DFT results

In experiments on LiF (Fm-3m), the linear thermal expansion coefficient is 33.2 10⁻⁶/K (300 K), the Grüneisen parameter is 1.58 (283 K), the heat capacity is 41.6 J/(mol K) (298 K) and the standard entropy is 35.9 J/(mol K) (cubic, 298 K). Within GGA-PBEsol, griceite (LiF) is found to have a mean coefficient of linear thermal expansion at room temperature of 32.41 ppm/K, a Grüneisen parameter at room temperature of 1.690, a Cp (300 K) of 42.54 J/(mol K) and an entropy at 298.15 K of 35.60 J/(mol K).
Si7Ge [P-43m] was studied in GGA-PBE, where its mean coefficient of linear thermal expansion at room temperature equals 3.462 ppm/K, its Grüneisen parameter at room temperature equals 0.544, its Cp (300 K) equals 164.08 J/(mol K) and its entropy at 298.15 K equals 168.16 J/(mol K).
Within GGA-PBEsol, HgZnTe2 [P3m1] is found to have a frequency of the lowest Γ-point optical mode (negative values denote imaginary frequencies) of 23.71 cm-1, a mean coefficient of linear thermal expansion at room temperature of 5.868 ppm/K, an α_⊥c(300 K) of 5.365 ppm/K, a linear expansion coefficient α_∥c at room temperature of 6.874 ppm/K, a Grüneisen parameter at room temperature of 0.606 and a Cp (300 K) of 97.56 J/(mol K).
Within PBEsol, harmonic, at constant volume, ScRh2Sn [Fm-3m] is found to have a harmonic lattice specific heat at 298 K computed with the PBEsol functional of 94.8 J/(mol K).
RePt [Pmma] was studied in GGA-PBEsol, where its frequency of the lowest Γ-point optical mode (negative values denote imaginary frequencies) equals 78.67 cm-1, its mean coefficient of linear thermal expansion at room temperature equals 6.444 ppm/K, its Grüneisen parameter at room temperature equals 2.474, its Cp (300 K) equals 49.82 J/(mol K) and its entropy at 298.15 K equals 73.18 J/(mol K).
Li2RhPb [F-43m] was studied in PBEsol, harmonic, at constant volume, where its harmonic lattice specific heat at 298 K computed with the PBEsol functional equals 89.6 J/(mol K).
In experiments on CaSn (Cmcm), the standard entropy is 70.7 J/(mol K) (298 K). Within PET-OMAD-S (machine-learned potential), CaSn [Cmcm] is found to have a frequency of the lowest Γ-point optical mode (negative values denote imaginary frequencies) of 57.86 cm-1, a mean coefficient of linear thermal expansion at room temperature of 18.27 ppm/K, a Grüneisen parameter at room temperature of 1.537, a Cp (300 K) of 49.54 J/(mol K) and an entropy at 298.15 K of 82.00 J/(mol K).
Within PET-OMAD-S (machine-learned potential), SrLiP [P6_3/mmc] is found to have an entropy at 298.15 K of 89.25 J/(mol K).
Within a learned potential, harmonic, on a structure that the potential relaxed and DFT didn't, IrZn2 [Cmcm] (element: Zn) is found to have an ω_upper/ω_lower of the lowest phonon gap (MLIP, 1 if none) of 1, a zero-point vibrational energy (ZPVE) from a machine-learning interatomic potential of 28.7 meV per atom, a vibrational contribution to the entropy at T = 298 K (ML potential) of 104.7 J/(mol K), a zinc phonon band centre from a machine-learned interatomic potential of 173 cm-1 and a one-dimensional root-mean-square displacement of zinc at 298 K (MLIP) of 0.078 Å.
Within PBEsol, quasi-harmonic to first order, at constant pressure, ScZr [Pmmn] is found to have a constant-pressure heat capacity at room temperature calculated with PBEsol of 49.8 J/(mol K).
When SrO (Fm-3m) is measured, the linear thermal expansion coefficient is 13.7 10⁻⁶/K (NaCl type, mean coefficient on heating, labelled alpha-1000), the Grüneisen parameter is 1.74, the heat capacity is 45.4 J/(mol K) (B1, 298 K) and the standard entropy is 54.4 J/(mol K) (298.15 K, evaluated compilation). rock-salt SrO was studied in PET-OMAD-S (machine-learned potential), where its mean coefficient of linear thermal expansion at room temperature equals 12.74 ppm/K, its Grüneisen parameter at room temperature equals 1.511, its Cp (300 K) equals 46.00 J/(mol K) and its entropy at 298.15 K equals 56.64 J/(mol K).
BaIn2Ga2 [I4/mmm] was studied in PBEsol, harmonic, where its edge ratio ν_high/ν_low of the lowest-frequency vibrational band gap calculated with PBEsol (1 if no gap opens) equals 1.32, its harmonic ZPVE at the GGA-PBEsol level equals 19.7 meV per atom and its harmonic lattice entropy at 298 K from PBEsol phonons equals 222.0 J/(mol K).
When LuBO3 (R-3c) is measured, the linear thermal expansion coefficient is 13 10⁻⁶/K (calcite, along c). Within GGA-PBEsol, calcite LuBO3 is found to have a frequency of the lowest Γ-point optical mode (negative values denote imaginary frequencies) of 97.52 cm-1, a mean coefficient of linear thermal expansion at room temperature of 2.197 ppm/K, a Grüneisen parameter at room temperature of 0.404, a Cp (300 K) of 82.50 J/(mol K) and an entropy at 298.15 K of 90.25 J/(mol K).
Sr2Ge [Pnma] was studied in GGA-PBEsol, where its frequency of the lowest Γ-point optical mode (negative values denote imaginary frequencies) equals 51.59 cm-1, its mean coefficient of linear thermal expansion at room temperature equals 17.75 ppm/K, its Grüneisen parameter at room temperature equals 1.243, its Cp (300 K) equals 74.67 J/(mol K) and its entropy at 298.15 K equals 134.67 J/(mol K).
In experiments on SnTe (Fm-3m) at ambient pressure, the linear thermal expansion coefficient is 21.3 10⁻⁶/K (298 K), the heat capacity is 12.422 cal/(mol K) (298 K) and the standard entropy is 98.7 J/(mol K) (298 K). rock-salt SnTe [Fm-3m] (external pressure of 3 GPa) was studied in GGA-PBEsol, where its mean coefficient of linear thermal expansion at room temperature equals 12.43 ppm/K, its Grüneisen parameter at room temperature equals 1.650, its Cp (300 K) equals 49.94 J/(mol K) and its entropy at 298.15 K equals 94.94 J/(mol K).
Within PET-MAD, harmonic (on a structure that the potential relaxed and DFT didn't), KAu3S2 [P-3m1] (element: K) is found to have an ω_upper/ω_lower of the lowest phonon gap (MLIP, 1 if none) of 2.6, a zero-point vibrational energy (ZPVE) from a machine-learning interatomic potential of 25.1 meV per atom, a vibrational contribution to the entropy at T = 298 K (ML potential) of 285.0 J/(mol K), a harmonic heat capacity at 298 K by a learned potential of 141.0 J/(mol K) and a potassium phonon band centre from a machine-learned interatomic potential of 59 cm-1.
IrPt3 [Pm-3m] was studied in GGA-PBEsol, where its mean coefficient of linear thermal expansion at room temperature equals 7.659 ppm/K, its Grüneisen parameter at room temperature equals 2.556, its Cp (300 K) equals 102.24 J/(mol K) and its entropy at 298.15 K equals 156.56 J/(mol K).
Na3As-type Na3Sb was studied in PET-OMAD-S (machine-learned potential), where its frequency of the lowest Γ-point optical mode (negative values denote imaginary frequencies) equals 45.68 cm-1, its mean coefficient of linear thermal expansion at room temperature equals 27.55 ppm/K, its α_⊥c(300 K) equals 35.38 ppm/K, its linear expansion coefficient α_∥c at room temperature equals 11.88 ppm/K, its Grüneisen parameter at room temperature equals 1.160 and its Cp (300 K) equals 99.48 J/(mol K).
Within a learned potential, harmonic, on a structure that the potential relaxed and DFT didn't, CsRb2NaSe2 [Cmcm] (element: Cs) is found to have an ω_upper/ω_lower of the lowest phonon gap (MLIP, 1 if none) of 1.27, a zero-point vibrational energy (ZPVE) from a machine-learning interatomic potential of 16.8 meV per atom, a vibrational contribution to the entropy at T = 298 K (ML potential) of 297.0 J/(mol K), a cesium phonon band centre from a machine-learned interatomic potential of 50 cm-1 and a one-dimensional root-mean-square displacement of cesium at 298 K (MLIP) of 0.187 Å.
Measurements on ThB6 (Pm-3m) find a Sommerfeld coefficient of 4.802 mJ/(mol K²). ThB6 [Pm-3m] was studied in PBEsol with the coupling to phonons, where its electronic heat capacity coefficient γ_el equals 4.68 mJ/(mol K²).
Experimentally, GeO2 (P42/mnm) has a linear thermal expansion coefficient of 4.51 10⁻⁶/K (tetragonal, 300 K, directional average), a Grüneisen parameter of 1.166 (rutile, 293 K, thermal, from Hill average bulk modulus, ultrasonic pulse), a heat capacity of 50.166 J/(mol K) (crII, 298.15 K) and a standard entropy of 9.5 cal/(mol K) (tetragonal, 298 K). Within GGA-PBEsol, tetragonal GeO2 is found to have a mean coefficient of linear thermal expansion at room temperature of 5.593 ppm/K, a Grüneisen parameter at room temperature of 1.224, a Cp (300 K) of 52.35 J/(mol K) and an entropy at 298.15 K of 42.30 J/(mol K).
Within PET-MAD, anharmonic (SCPH), at 300 K, on a structure that the potential relaxed and DFT didn't, CsNaSiF6 [F-43m] (temperature: 300) is found to have a volume at room temperature from SCPH with a machine-learned potential of 16.78 Å³/atom and a SCPH vibrational entropy S_vib at room temperature (MLIP) of 225.0 J/(mol K).
Rb4BaSrAg2 [P3m1] was studied in a learned potential, harmonic, at constant volume, on a structure that the potential relaxed and DFT didn't, where its harmonic heat capacity at 298 K by a learned potential equals 197.6 J/(mol K).
Experiment gives Pt (Fm-3m) a linear thermal expansion coefficient of 8.99 10⁻⁶/K (fcc, 273 to 373 K), a Grüneisen parameter of 2.54 (fcc), a heat capacity of 25.8 J/(mol K) (293 K) and a standard entropy of 41.8 J/(mol K) (fcc, 298 K). Within GGA-PBEsol, Pt [Fm-3m] is found to have a mean coefficient of linear thermal expansion at room temperature of 8.251 ppm/K, a Grüneisen parameter at room temperature of 2.571, a Cp (300 K) of 25.78 J/(mol K) and an entropy at 298.15 K of 40.67 J/(mol K).